First-principles data

Crystal	Space group	Case	Functional	Remark	Computed band gap [eV]	experiment
Bi3In3La2	Pmmm	-	hybrid DFT (HSE06)	-	0.00	-
CIrV2	R-3m	-	DFT (r2SCAN)	-	0.00	-
ordered Rb2Te0.5Se0.5	P4/mmm	-	hybrid DFT (HSE06)	-	2.67	-
CuGaGeTe4	I-4	start: r²SCAN	GW (G0W0 from r²SCAN)	-	0.81	-
O2Si	Ia-3	-	DFT (r2SCAN)	-	6.58	O2Si (phase not stated): band gap 9.0 eV (indirect)
BaCaP2Zn	Cmc21	-	hybrid DFT (HSE06)	-	1.19	-
C16H13CuIN2P	P-1	-	hybrid DFT (HSE06)	-	3.09	-
orthorhombic CaTiO3	Pnma	-	hybrid DFT (HSE06)	-	3.95	band gap 3.3 eV (powder, diffuse reflectance)
ordered CsMg0.5Cd0.5Br3	R-3m	-	hybrid DFT (HSE06)	-	3.66	-
Al2C3Cr5	R-3m	-	DFT (r2SCAN)	-	0.00	-
PdSc6Zn5	Cmmm	-	DFT (r2SCAN)	-	0.00	-
Ba3LaNb3O12	R3m	-	DFT (r2SCAN)	-	3.29	Ba3LaNb3O12 (R-3): band gap 4.07 eV (powder, diffuse reflectance onset)
CdHg2S3	Cc	-	PBE0	-	1.55	-
GdKS2	R-3m	-	DFT (r2SCAN)	-	2.40	GdKS2 (R-3m): band gap 3.76 eV (doped, band edge in photoluminescence excitation)
LiNd2S3	C2/m	-	DFT (r2SCAN)	4f levels left out	0.00	-
La2Fe4AsPN2	Amm2	spins ferromagnetic	hybrid DFT (HSE06)	doubtful: it relaxed to a cell whose proportions differ from the given one's by over 8%	0.00	-
AuBrCsI2	I4/mmm	-	hybrid DFT (HSE06)	-	0.76	-
Ca3MgSr12	P4/mmm	-	DFT (r2SCAN)	-	0.00	-
CsPuO4	P21/c	-	hybrid DFT (HSE06)	-	3.21	-
BaPtS3	P63/mmc	-	hybrid DFT (HSE06)	-	1.57	-
MoTi5	P6/mmm	-	r²SCAN+rVV10	-	0.00	-
Cs2TiS3	Cmcm	-	hybrid DFT (HSE06)	-	2.23	-
NbNi3	P63/mmc	-	r²SCAN+rVV10	-	0.00	-
MoO6TiZn	Pbcn	-	r²SCANh	-	3.64	-
Sm3CoGaS7	P63	-	hybrid DFT (HSE06)	4f levels left out	1.97	-
As2CV2	R-3m	-	r²SCAN+rVV10	-	0.00	-
NaAs	Immm	-	DFT (r2SCAN)	-	0.00	-
Al2CuO4	Cm	-	hybrid DFT (HSE06)	-	0.55	-
F4HNa5	C2/m	-0.5% biaxial strain in the (010) plane	rMS-RPBEl	-	5.22	-
Ge2NpO8Rb3	C2/m	-	hybrid DFT (HSE06)	-	3.23	-
CaCu5-type YFe5	P6/mmm	-	DFT (r2SCAN)	-	0.00	-
Ca2SSb	R-3m	-	r²SCAN+rVV10	-	0.00	-